Calculated properties

Compound	Symmetry	Case	experiment	Theory	Cell volume per atom [Å3/atom]
C20H16Br2	P-1	-	volume = 10.60 Å³/atom (133 K, diffraction)	r2SCAN+D3(BJ)	10.2
ordered AlP0.75As0.25	I-42m	+2.4% axial strain in the [001] direction	-	PET-OMat-S (machine-learned potential)	21.7
La2Y2Pt3	I213	-	-	r²SCAN	25.5
Ag2AlGaS3Te	P1	-	-	PBEsol	22.8
Cs2PuI4Cl2	C2/m	-	-	r2SCAN+rVV10	40.8
Y2Ge	P-62m	-	-	PBEsol	24.7
RbK2Tl3I6	C2/m	-	-	r2SCAN+rVV10	43.6
ordered Rb0.5K0.5AuSe0.75S0.25	Imm2	-	-	PBEsol	30.1
Bi2Sb2Te3	R-3m	-	-	r2SCAN+rVV10	33.4
Mg6Te5Se	C2/m	-	-	r²SCAN	25.3
ZrGe	Pnma	(001) biaxial strain, ε = -2.25%	-	r²SCAN	18.2
Rb3AcNp2S6	C2/m	-	-	r2SCAN+rVV10	29.9